Simulation summary

Co₂Sn₃ intermetallic (P6₃/mmc) by r2SCAN+rVV10 → volume 18.1 Å³/atom
C₄H₈B₈N₂ (C2/c) by r2SCAN+rVV10 → energy above hull 450 meV/atom, cohesive energy 4.95 eV/atom, density 1.29 g/cm³
K4SbBr (C2/c) by r2SCAN+rVV10 → energy above hull 68 meV/atom, cohesive energy 2.29 eV/atom, density 2.14 g/cm³, formation energy with spin-orbit coupling -0.959 eV/atom
K4Mn3F12 (I41/amd) by r2SCAN+U → mean Bader charge (K) 0.91 e, mean Bader charge (Mn) 1.90 e, mean Bader charge (F) -0.78 e
hafnium palladium antimonide Hf₂PdSb₃ (P4̄m2) by DFT-r2SCAN → lattice constant a 3.937 Å, lattice constant c 8.544 Å, density 10.39 g/cm³, mean distance to the nearest neighbour 2.898 Å
Ca2NiPaO6 (C2/m) by r2SCAN+U → sizes of spin moments (with spin-orbit coupling, Ni) 1.03 μB
yttrium scandium antimonide YScSb (P4/nmm), (100) surface, 10.7 Å slab by DFT-r2SCAN → mean distance to the nearest neighbour 3.065 Å, distance between the film's outermost nuclei 8.857 Å, shortest distance between two atoms 2.996 Å
Np₂Zr₂O₅Se₂ (I4/mmm) by DFT-r2SCAN → sizes of spin moments (with spin-orbit coupling, Np) 3.40 μB, net spin moment (with spin-orbit coupling) 7.76 μB per formula unit
Pt12InSn3 (P4/mmm), Ni substituting for Pt (site 1 of 5), 1 in 24 by PET-OMat-S (machine-learned potential) → substitution energy 0.38 eV
BaTiOF₄ (Pbcm) by DFT-r2SCAN → static permittivity 15.6
MgZnIn (P-62m) by DFT-HSE06 → volume 20.5 Å³/atom
hafnium scandium nitride Hf₂ScN (P6₃/mmc), +2.4% uniaxial deformation along [112̄0], cell otherwise fixed by DFT-r2SCAN → density of states within about 0.2 eV of the Fermi level 0.811 states/eV per atom, energy relative to the unstrained cell 7.888 meV/atom, uniaxial stress, positive in tension 5.817 GPa
magnesium iron tantalum oxide Mg₂FeTaO₆ (R3) by r2SCAN+U → rms displacement along one axis at 0 K (Mg) 0.049 Å, rms displacement along one axis at 0 K (Fe) 0.038 Å, rms displacement along one axis at 0 K (Ta) 0.027 Å, rms displacement along one axis at 0 K (O) 0.053 Å
Zr₄RhIr₂ intermetallic (R3̄m) by DFT-r2SCAN → colour CIELAB (L*) 73, colour CIELAB (a*) 5, colour CIELAB (b*) 6, colour CIELAB (C*) 7
Cu2CdSiS4 (Pmn21), Si on Cu's site, in the growth that favours it most by r2SCAN with HSE06 band edges → formation energy with Fermi level at valence band top (charge -3) 9.87 eV
Co₇Ga₃ intermetallic (C2/m) by DFT-r2SCAN → states at the Fermi level per eV per atom of its element (Co 3d) 0.55, states at the Fermi level per eV per atom of its element (Ga 4s) 0.034, states at the Fermi level per eV per atom of its element (Ga 4p) 0.18
gallium hafnium nitride GaHf₃N₂ (P6₃/mmc) by DFT-r2SCAN → volume 14.1 Å³/atom
tetragonal ZrOS (P4/nmm) by DFT-r2SCAN → lowest optical phonon at the zone centre (negative if imaginary) 166.3 cm⁻¹, mean lattice thermal conductivity at 300 K 15.96 W/(m K), lattice thermal conductivity across the c axis at 300 K 18.69 W/(m K), lattice thermal conductivity along the c axis at 300 K 10.50 W/(m K), mean lattice thermal conductivity at 300 K with a single isotope of each element 16.40 W/(m K)
strontium copper oxide SrCu₂O₃ (Cmmm) by DFT-HSE06 → calculated band gap 2.95 eV
(101) Rb₄SSe surface (P4/mmm), 13.5 Å slab by DFT-r2SCAN → surface electron affinity 0.87 eV
CuAsTe (Pnma) by DFT-r2SCAN → shear modulus 23.1 GPa, Young's modulus 61.5 GPa, Poisson ratio 0.33, density 5.96 g/cm³, hydrostatic bulk modulus 60.1 GPa, universal anisotropy index 0.91
wurtzite-stannite Cu₂MgSiSe₄ by DFT-r2SCAN → mean static permittivity 9.0, mean polar phonon 36 meV, mean phonon 22 meV
lithium strontium zinc fluoride LiSrZnF₆ (P312) by DFT-PBEsol (remark: without LO-TO splitting) → top optical phonon 450 cm-1
lead titanium oxide PbTiO₃ (P2₁/m) by DFT-HSE06 → calculated band gap 4.07 eV
cesium silver selenide CsAg₃Se₂ (C2/m) by HSE06 with spin–orbit coupling → undoped Seebeck coefficient (600 K) -404 μV/K, undoped Seebeck coefficient (900 K) -292 μV/K
BaSrHgSn intermetallic (P4/nmm) by DFT-HSE06 → calculated band gap 0.36 eV
SiO₂ (I4̄2d), +3% uniaxial deformation along [110], cell otherwise fixed by DFT-r2SCAN → lowest optical phonon at the zone centre (negative if imaginary) 121.3 cm⁻¹, mean electronic relative permittivity 2.120, long-wavelength refractive index (mean over directions) 1.456; vs experimental value: unstrained SiO2 (phase not stated): electronic permittivity = 2.3 (from n squared); unstrained SiO2 (quartz, P3121): refractive index = 1.54 (at 633 nm)
FeAu₃ intermetallic (Pmmn) by DFT-r2SCAN → net moment 0.87 μB/atom; vs experimental value: FeAu3 (alloy, Fm-3m): saturation moment per atom = 0.725 μB
gadolinium manganese copper phosphide Gd₂Mn₃Cu₉P₇ (P6̄) by DFT-r2SCAN → plasma frequency 1.09 eV, rms Fermi velocity 2.80 ×10⁵ m/s, resistivity times mean free path 121 ×10⁻¹⁶ Ω m², lowest plasma frequency 0.86 eV, highest plasma frequency 1.45 eV, resistivity times mean free path along best axis 69.7 ×10⁻¹⁶ Ω m²
Sr₄BiNTe (I4mm) by r2SCAN and r2SCAN+rVV10 (remark: signs depend on the cell's orientation) → ions' part of the Pockels coefficient (r13) 3.88 pm/V, ions' part of the Pockels coefficient (r33) 1.66 pm/V, ions' part of the Pockels coefficient (r51) 1.42 pm/V
Ga₅P₄Sb (R3m), at a pressure of 1.5 GPa by DFT-r2SCAN → lowest optical phonon at the zone centre (negative if imaginary) 42.89 cm⁻¹
yttrium aluminum antimonide Y₄AlSb (F4̄3m) by DFT-r2SCAN → states at Fermi level with spin-orbit coupling 0.47 per eV per atom